DFT results

r2SCAN+SOC gives Ga2SeS2 in Imm2 (remark: The undoped crystal's own electrons and holes change the coefficient by 10 μV/K or more up to 10¹⁸ per cm³ at 900 K, and the second set's often at heavier doping and lower temperature too. Those values hang on the gap, and on giving electrons and holes the same relaxation time. r2SCAN usually makes a gap too narrow. HSE06 gives these bands a gap of 1.66 eV) an intrinsic carrier density at 600 K of 7.2e+14 cm^-3 and an intrinsic carrier density at 900 K of 5.7e+16 cm^-3.
WC gives NbZn2Ge in P4/mmm a DOS near EF (about ±0.2 eV) of 0.564 states/eV per atom and a ⟨vF⟩ of 5.375 10⁵ m/s.
HSE06 gives CsCu2GeF8 in C2/m a calculated direct band gap of 0.56 eV.
r2SCAN predicts that LuAgSi in P-62m has an avg. Im ε_inter for λ from 800 to 2500 nm of 21.
r2SCAN+rVV10 predicts that La3ScSb4 in P2/c has a calculated SOC-corrected band gap of 0.00 eV.
r2SCAN gives Sr2RuFeO6 in C2/m (under uniaxial strain of -1% in the [100] direction) (remark: doubtful: two programs disagree under PBEsol) a max. atomic spin moment ms of 3.984 μ_B and a total energy per atom referenced to zero strain of 0.935 meV per atom.
r2SCAN+rVV10 gives amorphous Sn24.2Ga6.9Zn5.1O63.8 (remark: a learned potential made the glass) a mass density of 6.36 g/cm³.
r2SCAN predicts that TiNiIrPt in Pmmm has a minimum nickel–platinum bond distance d_min of 2.64 angstrom and a minimum titanium–iridium bond distance d_min of 2.64 angstrom.
r2SCAN predicts that Zr2NbIn in P4/mmm has an interband ε2 at 0.5 eV of 64, an interband ε2 at 0.75 eV of 49, an interband ε2 at 1 eV of 41, an interband ε2 at 1.25 eV of 35, an interband ε2 at 1.5 eV of 29 and an interband ε2 at 2 eV of 23.
HSE06 predicts that WCu2 in I4/mmm has a V/N of 13.2 Å3/atom.
PBEsol gives Mn5Co6As in Cmmm a minimum eigenvalue of the electron-phonon resistivity tensor ρe-ph at 300 K of 24.85 μΩ cm.
r2SCAN gives Ba3In2PuO9 in P-3m1 a calculated band-gap energy of 0.88 eV.
r2SCAN+U predicts that YCrO4 in I4_122 has a minimum chromium–oxygen bond distance d_min of 1.69 angstrom and a minimum yttrium–oxygen bond distance d_min of 2.31 angstrom.
r2SCAN predicts that PdAg2 in C2/m has an unscreened Drude plasma frequency ħω_p of 6.75 eV, a minimum unscreened plasma energy over polarizations of 6.56 eV, a localized surface plasmon resonance quality factor −ε1/ε2 at 633 nm of 0.49, a solar absorptance αs (opaque) of 32 %, a visible light transmission (VLT) through a 10 nm film of 31 % and a spectral width of the hyperbolic regime of 0.00 eV.
HSE06 gives L12 ScRh3 a calculated band-gap energy of 0.00 eV.
r2SCAN predicts that Mn2PdAu9 in P4/mmm has an average QTAIM charge of Mn of 1.10 e, an average QTAIM charge of Pd of 0.04 e and an average QTAIM charge of Au of -0.25 e.
HSE06 gives YCr2Si2 in I4/mmm (+2% biaxial strain in the (001) plane) a DOS near EF (about ±0.2 eV) of 0.289 states/eV per atom and a max. atomic spin moment ms of 3.351 μ_B.
r2SCAN predicts that LaCo2Al3 in Cmcm has a g(EF) of 0.35 per eV per atom.
r2SCAN+U predicts that KNa2UBr6 in R3 has a calculated direct band gap of 2.64 eV and a calculated SOC-corrected band gap of 2.45 eV.
r2SCAN gives Co2AgZn9 in P4/mmm a bulk modulus B0 of 114 GPa.
r2SCAN with HSE06's shift gives amorphous Si21.7Al15.4B4.6O28N30.3 (remark: a learned potential made the glass) a calculated Tauc gap of 4.806 eV and an optical constant n at 633 nm of 1.845.
PBEsol predicts that ordered In1.5Al0.5O3 in P-6m2 has a lowest optical phonon frequency at Γ (imaginary shown as negative) of 77.22 1/cm, an average high-frequency dielectric constant of 4.535 and a directionally averaged long-wavelength refractive index of 2.130.
HSE06 predicts that silicon incorporated on the gallium sublattice neighboring an indium monovacancy (SiGa–VIn) in InGaZnO4 in P2/m (alloy with ordered site occupancy) (remark: Si_Ga–v_In(+1) can rearrange into a lower defect; the host may rearrange around Si_Ga–v_In(+1); Si_Ga–v_In(0) can rearrange into a lower defect; Si_Ga–v_In can rearrange into a lower defect) has a metastable donor level (0/+) above Ev of 1.34 eV and a metastable donor level (0/+) below Ec of 1.64 eV.
HSE06 gives Cr (0 0 1) in Pm-3n (thickness t = 12.9 Å) a calculated band-gap energy of 0.00 eV. When bulk Cr (bcc, Im-3m) is measured, the band gap is 0 eV (a metal, no gap).
r2SCAN predicts that the (001) surface of Ca2NiRhSn4 in Amm2 (ending in Ca over 2 Sn and Ni) has a work function Φ of 2.88 eV.
DD-r2SCANH predicts that ZnTe in F-43m has a calculated band-gap energy of 2.50 eV. Measurements on ZnTe (F-43m) find a band gap of 2.39 eV (2 K).
r2SCAN gives SrAgPuS3 in Cmcm an electron mass parallel to the a-axis of 4.4 m0 and an electron mass parallel to the c-axis of 29 m0.
r2SCAN predicts that CeCd3 in Fm-3m has an average QTAIM charge of Ce of 1.27 e and an average QTAIM charge of Cd of -0.42 e.
r2SCAN+U shifted to the HSE06 gap predicts that Sc3CrO6 in R-3 has an ordinary refractive index at 589 nm of 2.04 and a n (E ∥ c, λ = 589 nm) of 2.03.
r2SCAN predicts that Sr3Si8P14 in P2_1/c has a G-modulus of 38.2 GPa, a Young's modulus (Y) of 93.6 GPa, a Poisson's ratio σ of 0.22, a ρ of 2.83 g/cm³, a bulk modulus of 55.8 GPa and a universal anisotropy index A^U of 0.30.
r2SCAN+DMFT at 600 K with a fixed double counting, paramagnetic predicts that KFe2GeN in Cmcm has a DMFT-calculated electronic gap of the paramagnet of 0.0 eV, a largest DMFT instantaneous local moment m_inst along the spin quantisation axis of 2.14 μ_B and a maximum persistent local moment μ_loc (one Cartesian component, paramagnetic DMFT) of 1.18 μ_B.
r2SCAN predicts that AgBiMoO5 in C2/c has an electron effective mass of 0.99 m0.